DFT results

Compound  Symmetry  Case  Theory  Remark  Result  lab value
P63mc ZnO(10-10) on 4H SiC(11-20)  -  -  r2SCAN+rVV10 with HSE06 band edges  this method missed its lab check  valence band offset Ev(film) − Ev(substrate) -1.79 eV; conduction band offset Ec(film) − Ec(substrate) -2.40 eV  -
Mg₂PN₃  No. 36  uniaxially strained by +0.5% along [001]  HSE06+BSE  -  binding energy Eb of the lowest-energy direct exciton 0.563 eV; index of refraction n at a wavelength of 589 nm accounting for electron-hole attraction 2.092  -
Sc2AgSn4  I4/mmm  -  r²SCAN  -  orbital-resolved DOS at EF for Sc 3d (eV⁻¹ per Sc atom) 0.58; orbital-resolved DOS at EF for Ag 4d (eV⁻¹ per Ag atom) 0.049; orbital-resolved DOS at EF for Sn 5s (eV⁻¹ per Sn atom) 0.079; orbital-resolved DOS at EF for Sn 5p (eV⁻¹ per Sn atom) 0.32  -
PtZrSe₃Te  No. 6  -  rev-vdW-DF2  -  formation enthalpy -0.75 eV/atom  -
Li5CrBr8  Cmmm  -  r2SCAN+U  -  local magnetic moment on Cr 2.93 μ_B  -
Rb₃Cu₂InF₉  No. 12  -  r2SCAN+U  -  magnetisation μ0M 0.051 T; electron spin polarisation at εF -100 %  -
NaInS₂  No. 160  -  AM05  -  average volume per atom 21.6 Å^3/atom  NaInS2 (R-3m): volume = 20.76 Å³/atom (diffraction)
MgBeSi₂As₄  No. 82  -  r²SCAN  -  formation enthalpy -0.31 eV/atom  -
Tl2NpF6  Cmcm  -  r²SCAN  -  E_hull 0.0 meV atom⁻¹; cohesive energy per atom 4.64 eV/atom; density ρ 8.05 g/cm3; formation energy with SOC -3.063 eV/atom  -
Ni(001) on Sc₂O₃(110)  -  -  r2SCAN+rVV10  this method failed a lab check: a work of adhesion's change between two substrates  interfacial cleavage energy 1.88 J/m2; adhesion energy Wad (capped at twice the metal's surface energy) 1.88 J/m2; contact angle (CA) 111 °  -
Y3SeS2  P-3m1  -  r²SCAN  -  400–700 nm absorption cross section per volume of a sphere in water in the small-particle limit 62 μm²/μm³; 700–1350 nm absorption cross section per volume of a sphere in water in the small-particle limit 3.3 μm²/μm³  -
Ta₄WFe  No. 164  -  r²SCAN  -  average volume per atom 16.5 Å^3/atom  -